First-principles data

formula	space group	system	method	remark	result	experiment
LiAl4O5(OH)3	Pm	-	r2SCAN	-	hydrostatic piezoelectric charge coefficient 3.1 pC/N; maximum shear piezoelectric coefficient 5.9 pC/N; largest squared coupling factor of the thickness-shear mode 4.5 %	-
tetragonal NiPdYBaO5	P4mm, #99	-	SOGGA	-	V/N 12 Å³/atom	-
tetragonal BiY2Sb	I41/amd, #141	-	r²SCAN+rVV10	metallic, and in good metals electrons carry most of the heat	B/G ratio 1.62; longitudinal sound velocity v_L 4.06 km/s; shear sound velocity 2.37 km/s; average sound velocity 2.63 km/s; θ_Debye 251 K; minimum lattice thermal conductivity 0.50 W m⁻¹ K⁻¹	-
In0.37Sn0.3Zn0.25Al0.08O1.525 glass	-	-	r²SCAN with HSE06's shift	a learned potential made the glass	index of refraction at 633 nm 2.065	-
cubic CuRuRhTa	F-43m, #216	-	HSE06	-	single-crystal elastic constant C44 129.8 GPa; Voigt-Reuss-Hill Poisson ratio ν_VRH 0.342	-
CuRhS2	P21/m	-	r2SCAN	-	electron effective mass m* 0.37 m_0	-
ScAl2N3	I-4m2	-	PBEsol	doubtful	hole effective mass (harmonic mean over directions) 1.770 m_0	-
rhombohedral Cu3Cs3As2	R-3m, #166	-	r²SCAN+rVV10	-	distance to the convex hull 12 meV per atom; E_coh 2.98 eV/atom; volumetric mass density 5.21 g cm⁻³	-
rhombohedral Cd3Sn2Se3Te2	R3m, #160	-	r2SCAN	-	volumetric mass density 5.100 g cm⁻³; nearest-neighbor distance averaged over all atoms 2.773 Å; cell length a 4.417 Å; c-axis length 61.68 Å; Sn-site bond length averaged over the 4 nearest neighbours 3.011 Å	-
monoclinic Ga3InN4	Cm, #8	-	GW (G₀W₀@r²SCAN)	-	calculated minimum direct band gap 2.31 eV; quasiparticle weight at the valence band maximum 0.77; spectral weight of the quasiparticle peak at the CBM 0.81; calculated E_g^SOC 2.31 eV; calculated lowest direct energy gap with spin–orbit effects 2.31 eV	In0.25Ga0.75N (alloy, wurtzite, P63mc): band gap 2.71 eV (film, spectroscopic ellipsometry)
monoclinic Ti3Fe7O15	Cc, #9	-	r²SCAN+U	-	B_0 194 GPa	-
InB2NAs2	P3m1	-	LDA	doubtful: it includes the strain energy of another functional's geometry	E_form 0.0 eV/atom	-
CaO	-	mobile electrons	r²SCAN+SOC	-	thermoelectric power at 900 K and a carrier density of 1e+18 cm⁻³ -674 μV/K; thermoelectric power at 900 K and a carrier density of 1e+19 cm⁻³ -476 μV/K; thermoelectric power at 900 K and a carrier density of 1e+20 cm⁻³ -281 μV/K; thermoelectric power at 900 K and a carrier density of 1e+21 cm⁻³ -111 μV/K	-
tetragonal ZnCdGe2Sb4	I-4, #82	on the lattice of CdZnSn2Sb4	PBEsol	-	lowest Γ-point phonon frequency excluding acoustic modes (imaginary reported as negative) 47.57 1/cm	-
Ba2LaPaO6	P21/c	-	r2SCAN	-	rms displacement of Pa along the a axis at 298 K 0.062 Å; r.m.s. amplitude of vibration of protactinium parallel to the b axis at 298 K 0.062 Å; root-mean-square displacement of protactinium along the c axis at 298 K 0.062 Å; rms displacement of O along the a axis at 298 K 0.111 Å; r.m.s. amplitude of vibration of oxygen parallel to the b axis at 298 K 0.118 Å; root-mean-square displacement of oxygen along the c axis at 298 K 0.114 Å	-
rhombohedral Ti5C3As2	R-3m, #166	-	r2SCAN	-	interband contribution to ε_2 at 3 eV 15; interband contribution to ε_2 at 5 eV 11	-
tetragonal Ta16Ca7PoO48	I-42m, #121	-	r²SCANh	-	net magnetic moment μ 0.0 μ_B/atom	-
hexagonal Mn2Cs3H9	P63/mmc, #194	-	r2SCAN	-	cesium 5p occupation number per atom 6.0; centre of gravity of the occupied Cs 5p states with respect to the top of the valence band -8.83 eV; manganese 3d occupation number per atom 5.4; centre of gravity of the occupied Mn 3d states with respect to the top of the valence band -3.11 eV; hydrogen 1s occupation number per atom 1.4; centre of gravity of the occupied H 1s states with respect to the top of the valence band -3.15 eV	-
tetragonal Ru4MnTi5	P4/mmm, #123	-	r2SCAN	-	Mn local moment 1.60 μ_B	-
monoclinic ZnYbF4	P21/c, #14	-	r2SCAN	-	magnitude of the spin contribution to the ytterbium magnetic moment in the presence of SOC 0.38 μ_B	-
orthorhombic GaInAsSb	P2221, #17	(110)-oriented surface, 8.6 Å film	PBEsol+D3(BJ)	-	CBM depth below vacuum 3.7 eV	-
Y4SiAs2Se	I-4m2	(100) surface, 8.6 Å film	r²SCAN+D3(BJ)	-	density of electronic states g(E) within roughly 0.2 eV on either side of the Fermi level 0.102 states/eV per atom	-
orthorhombic Cr5Si	Cmmm, #65	-	PBEsol	-	net magnetic moment μ 0.0 μ_B/atom	-
orthorhombic SnIrY	Pnma, #62	-	r2SCAN	-	V/N 21 Å³/atom	-